Computed values

Q: What does r2SCAN give for Cd3Hg2Se5 (R3m)?
A: The minimum optical phonon frequency ω_min at the Γ point (imaginary modes negative) is 17.23 cm^-1.

Task: estimate the r2SCAN result for Al13Pd2 (P-1).
Answer: nearest-neighbour Pd–Al distance 2.64 Å and NN Al–Al separation 2.72 Å

Task: estimate the r2SCAN+rVV10 result for ScY2La3Te6 (C2/m).
Answer: modulus of rigidity 25.3 GPa, E 67.1 GPa, Poisson's ratio 0.33, density 6.36 g/cm³, incompressibility K 64.5 GPa and universal anisotropy index (5G_V/G_R + K_V/K_R − 6) 6.5

Q: What does EAM (force field) give for Co4Pt2Cu3Ni3 (Pmc21) (2 + 2 superlattice)?
A: The mean atomic volume is 11.5 A^3/atom.

Q: What does SevenNet-0 (machine-learned potential) give for AuNiPdTi (I-4m2)?
A: The formation energy per atom is -0.46 eV per atom.

Q: What does r2SCAN+rVV10 give for NaClO2·3H2O (P-1)?
A: The ratio of bulk modulus to shear modulus is 2.14, the v_l is 4.00 km/s, the S-wave velocity V_S is 2.15 km/s, the Debye-averaged speed of sound is 2.40 km/s, the Debye temperature θ_D is 332 K and the minimum lattice thermal conductivity κ_min is 1.0 W/mK.

Task: estimate the r2SCAN result for InIr5Sc2Si2 (P4/mbm).
Answer: formation energy per atom -0.90 eV per atom

Q: What does r2SCAN+rVV10 give for Bi7Cu2LiSb2 (R3m)?
A: The formation energy per atom is -0.01 eV per atom.

Task: estimate the r2SCAN with HSE06 band edges result for S_i in Zn2SeS (R3m).
Answer: spectral width of the emission at T = 300 K (e⁻ capture, initial q = +1) 0.34 eV

Q: What does r2SCAN give for BaLu2O4 (Fd-3m)?
A: The Fröhlich α (electrons) is 1.94, the polaron binding energy for electrons is 122 meV, the m*_pol (electron) is 0.60 m₀, the hole Fröhlich parameter α_h is 3.84, the polaron binding energy for holes is 247 meV and the polaron-renormalised hole mass is 3.9 m₀.

Q: What does r2SCAN give for TiMnH (Pmma)?
A: The density is 5.41 g/cm³, the cohesion energy is 3.66 eV per atom and the total DOS at the Fermi energy is 0.38 per eV per atom.

Task: estimate the r2SCAN result for ScTaGe (I4/mmm).
Answer: abs(C_Q) for Ta 736 MHz, highest NQR transition frequency for Ta 150 MHz, main component V_zz of the EFG tensor at Ge -2.06 ×10²¹ V/m², germanium electric field gradient (EFG) asymmetry parameter 0.00, abs(C_Q) for Ge 9.75 MHz and highest NQR transition frequency for Ge 1.63 MHz

Q: What does PBEsol give for SrCu3InS4 (Ama2)?
A: The mean atomic volume is 19.7 A^3/atom.

Task: estimate the r2SCAN+rVV10 result for AuGe3Te4 (Amm2).
Answer: elastic constant C11 109 GPa, elastic constant C12 25.7 GPa, elastic constant C13 51.0 GPa, elastic constant C22 123 GPa, elastic constant C23 30.1 GPa and elastic constant C33 84.9 GPa

Q: What does r2SCAN+rVV10 give for Cu7As (Pmmn)?
A: The unscreened plasma frequency is 5.93 eV, the Fermi velocity v_F (rms) is 7.44 ×10⁵ m/s, the bulk resistivity × electron mean free path is 11.2 ×10⁻¹⁶ Ω m², the minimum unscreened plasma frequency is 3.41 eV, the largest principal plasma frequency is 7.27 eV and the resistivity scaling figure of merit ρλ for the best axis is 7.13 ×10⁻¹⁶ Ω m².

Q: What does r2SCAN give for barium orthotellurate (R-3)?
A: The E above hull is 82 meV atom⁻¹, the cohesion energy is 4.96 eV per atom, the density is 5.63 g/cm³ and the heat of formation with spin-orbit effects included is -2.408 eV per atom.

Task: estimate the HSE06 result for Nb_Co in CsCl-type cobalt monosilicide (Pm-3m) (Nb doping level: 12.5%) (remark: doubtful).
Answer: net spin magnetic moment per cell 5.108 μB and highest spin magnetic moment among all atomic sites 1.157 μB

Task: estimate the r2SCAN+rVV10 shifted to the HSE06 gap result for C9H10BF4NO2 (P-1).
Answer: index of refraction for 589 nm light polarized perpendicular to the bc-plane 1.47, principal refractive index at 589 nm (axis inclined 57° to c) 1.75 and n(589 nm) at 31° from the b axis 2.10

Task: estimate the r2SCAN+rVV10 shifted to the HSE06 gap result for C11H7Br2N5O6 (P-1).
Answer: principal refractive index at 589 nm (axis inclined 24° to c) 1.55, n(589 nm) at 34° from the b axis 2.06 and index of refraction at 589 nm along a principal axis tilted 30° from a 2.21

Q: What does Stillinger-Weber (force field) give for CdHg3S2Te2 (R3m)?
A: The bulk modulus K is 51 GPa.

Task: estimate the r2SCAN result for Ba4NaSb3O12 (Im-3m).
Answer: modulus of rigidity 78.8 GPa, E 194 GPa, Poisson's ratio 0.23, density 6.56 g/cm³, incompressibility K 120 GPa and universal anisotropy index (5G_V/G_R + K_V/K_R − 6) 0.00
When it is measured, the density is 6.65 g/cm³ (cubic).

Q: What does r2SCAN+U give for ZnFe2(SeO3)4 (Pc)?
A: The elastic constant C46 is -0.8 GPa.

Q: What does HSE06 give for lithium hydride (Fm-3m)?
A: The calculated minimum vertical gap between the valence and conduction bands is 3.97 eV.

Task: estimate the MEAM (force field) result for rock-salt niobium carbide (Fm-3m) (-1% (110) biaxial strain).
Answer: mean atomic volume 11.7 A^3/atom
As measured, unstrained NbC (Fm-3m) has a volume of 11.16 Å³/atom (diffraction).

Task: estimate the PBEsol result for Hg substituting for Ga (site 1 of 3) in Zr3Ga5 (Cmcm) (1 in 20).
Answer: density of electronic states g(E) within roughly 0.4 eV on either side of the Fermi level 0.393 states/eV per atom

Task: estimate the r2SCAN result for Al6Ga3Co2Ba (P6/mmm).
Answer: elastic constant C11 174 GPa, elastic constant C12 58.4 GPa, elastic constant C13 43.8 GPa, elastic constant C33 170 GPa and elastic constant C44 72.7 GPa

Task: estimate the r2SCAN result for TiDySi (P4/nmm) (remark: 4f moments left out).
Answer: relative change in magnetic moment per unit volumetric strain, (dM/M)/(dV/V) 0.46 and incompressibility K 94.9 GPa

Task: estimate the HSE06 result for SnAuSb (P2_13).
Answer: density of electronic states g(E) within roughly 0.4 eV on either side of the Fermi level 0.289 states/eV per atom

Q: What does r2SCAN+rVV10 with HSE06 band edges give for a cubic PtSn2(111) contact on cubic CeO2(111) (remark: this method failed a lab check: a barrier's change between two metals on one substrate)?
A: The electron barrier height is 0.761 eV and the hole barrier height is 2.72 eV.

Task: estimate the HSE12 result for Ru6Nb2B (Fm-3m).
Answer: density of electronic states g(E) within roughly 0.2 eV on either side of the Fermi level 0.177 states/eV per atom

Task: estimate the vdW-DF3-opt2 result for Na2Li4GeSbS2 (I-4m2).
Answer: density 2.91 g/cm³, decomposition energy (negative if stable) 155 meV atom⁻¹ and total DOS at the Fermi energy 0.18 per eV per atom

Task: estimate the r2SCAN result for P2Se2O9 (Cc).
Answer: P 3p orbital occupancy per atom 1.0, VBM-referenced center of mass of the occupied P 3p partial DOS -5.39 eV, Se 4p orbital occupancy per atom 2.0, VBM-referenced center of mass of the occupied Se 4p partial DOS -6.38 eV, O 2p orbital occupancy per atom 4.8 and VBM-referenced center of mass of the occupied O 2p partial DOS -3.23 eV